Comparing methods with experiment: Néel temperature

MnCuAs (Pnma)
- measured: 312 K (orthorhombic, TiNiSi type, single crystal, approximate)
- calculated, r2SCAN linear response, Monte Carlo: 469 K
- calculated, r2SCAN: 469 K

rock-salt CoO (Fm-3m)
- measured: 291 K (rocksalt, bulk, approximate)
- measured: 292 K (MgO type)
- calculated, r2SCAN+U fit to orders, Monte Carlo: 283 K
- calculated, r2SCAN linear response, Monte Carlo: 420 K

NaFeP2O7 (P21/c)
- measured: 29.2 K (monoclinic, zero applied field, Moessbauer spectroscopy)
- calculated, r2SCAN+U: 33 K

orthoferrite SmFeO3
- measured: 673 K (perovskite, Fe sublattice ordering, slightly canted)
- calculated, r2SCAN linear response, Monte Carlo: 626 K

SrFe2As2 (I4/mmm)
- measured: 200 K
- measured: 205 K (polycrystal, simultaneous with structural transition, neutron diffraction)
- calculated, r2SCAN: 264 K

KMnCl3 (Pnma)
- measured: 100 K (roughly)
- measured: 102 K (α)
- calculated, r2SCAN+U: 77 K

cubic RbMnCl3
- measured: 112.5 K (cubic, high-pressure phase)
- calculated, r2SCAN+U fit to orders, Monte Carlo: 91 K
- calculated, r2SCAN+U+rVV10 fit to orders, Monte Carlo: 103 K
- calculated, r2SCAN+U: 91 K